Calculated properties

## Ir5TlSe8 [C2/m, monoclinic]
r2SCAN+rVV10 results
magnetization M: 0.00 μB/atom

## zincblende indium(III) phosphide [F-43m, cubic], under an applied pressure of 6 GPa
WC results
conduction-band effective mass: 0.07 m₀
experiment: InP (F-43m) at ambient pressure: electron mass = 0.08 m_e (300 K)

## CsRb2 [P63/mmc]
r2SCAN results
computed bandgap energy: 0.00 eV

## SnNbTa [Cmcm, orthorhombic], element: Sn
PBEsol, harmonic results
PBEsol rms displacement of Sn along one axis at 298 K: 0.065 angstrom

## zincblende cadmium sulphide [F-43m, cubic]
PBE+D3(BJ) results
computed minimum direct band gap: 1.085 eV
experiment: band gap = 2.5 eV (cubic, 298 K)

## wurtzite ZnS [P63mc], +0.5% uniaxial strain along [0001]
PBEsol results
lowest zone-centre optic mode frequency (negative when imaginary): 68.94 1/cm

## VNbN2 [P-6m2, hexagonal]
r2SCAN results
magnetization M: 0.00 μB/atom

## In3Pd2 [P-3m1, trigonal]
MS2 results
atomic volume: 19.6 Å3/atom

## Ta3GeC [I4/mcm, tetragonal]
PBE results
atomic volume: 15.4 Å3/atom

## Li-doped Cu2O (10^16.1 cm⁻³) grown at 860 °C with an anion share of 1
r2SCAN results
acceptor energy level: 0.145 eV
base-10 logarithm of the compensating charge per cubic centimeter: 15.97

## GaCuGeS4 [I-4, tetragonal]
r2SCAN results
computed smallest direct gap: 1.94 eV

## FeVO3 [P63/mmc]
r2SCAN+rVV10 results
atomic volume: 10.4 Å3/atom

## Al2SrGeO6 [Cmcm, orthorhombic]
r2SCAN results
density: 4.21 g cm⁻³
cohesive energy: 5.87 eV/atom

## alpha-SnO [P4/nmm], sheet, 4 layers
PBE+D3(BJ) results
energy of cleavage: 0.57 J/m²

## ordered W0.5Mo0.5Al5 [P312, trigonal], -1% equibiaxial strain in (0001)
PBE results
DOS within ~0.4 eV of E_F: 0.188 states/eV per atom

## LiCdInF6 [P-31c], temperature: 300
Boltzmann equation in PET-MAD, on a structure that the potential relaxed and DFT didn't results
relative coherence contribution to the lattice thermal conductivity at 300 K (BTE, machine-learned potential): 19 %
Λ_50 at 300 K (phonon BTE, MLIP): 12.0 nm

## ordered AlP0.5Sb0.5 [P-4m2, tetragonal], neutral Cu(i) defect, 32-atom supercell
PBE results
computed widest gap in the density of states around E_F: 0.411 eV
computed HOMO-LUMO gap: 0.000 eV

## ReC2 [P63/mmc]
r2SCAN results
lowest zone-centre optic mode frequency (negative when imaginary): -62.37 1/cm

## zircon-type ScVO4 [I41/amd]
r2SCAN+rVV10 results
magnetization M: 0.00 μB/atom

## YbEuCa3O5 [P4/nmm, tetragonal]
r2SCAN results
atomic volume: 14.2 Å3/atom

## CoCsCl4 [F222, orthorhombic]
r2SCAN+U results
density: 2.29 g cm⁻³
ΔE vs. competing phases: 105 meV/atom

## hcp osmium, -1.6% equibiaxial strain in (0001)
PBEsol results
DOS within ~0.2 eV of E_F: 0.570 states/eV per atom
average electron speed at the Fermi level: 8.329 10⁵ m/s
unscreened plasma energy averaged over polarisation directions: 8.909 eV
ω_p (basal plane): 8.490 eV
Drude plasma energy ħω_p along the c axis: 9.693 eV
⟨ρλ⟩ (orientational average): 5.324 10⁻¹⁶ Ω m²

## half-Heusler MgCuBi [F-43m]
phonons alone in PBEsol, at 300 K, with spin-orbit coupling results
phonon-limited electrical resistivity at 300 K including spin-orbit coupling: 17.46 uOhm cm
electron MFP at 300 K, SOC included: 19.6 nm

## Ca2N [R-3m]
r2SCAN, from the optical spectrum results
free-carrier plasma energy: 2.82 eV
experiment: plasma energy = 2.78 eV (Drude-Lorentz fit to reflectivity)